Computed values

With SCAN, we obtain for La2Co2Si3Ge3 (space group Pmm2) (superlattice with 1/1 periodicity) a calculated bandgap energy of 0.00 eV.

Calculations on Ba2MgRh4Sn3 (space group P-4m2) with DFT-r2SCAN yield an elastic shear modulus of 30.8 GPa, a Young's modulus (Y) of 82.5 GPa, a Poisson coefficient of 0.34, a crystal density of 7.72 g/cc, a hydrostatic bulk modulus of 85.5 GPa and an elastic anisotropy (universal index) of 0.27.

With DFT (LDA), we obtain for N (space group Cmcm) (+3% uniaxial strain along [010], other dimensions held) a calculated bandgap energy of 7.10 eV. In the lab, N2 (Pa-3) shows an optical gap of 8.5 eV (film, 6 K, VUV absorption).

Calculations on HgCd3TeS3 (space group Cm) with r2SCAN+rVV10 yield a formation energy from the elements of -0.56 eV per atom.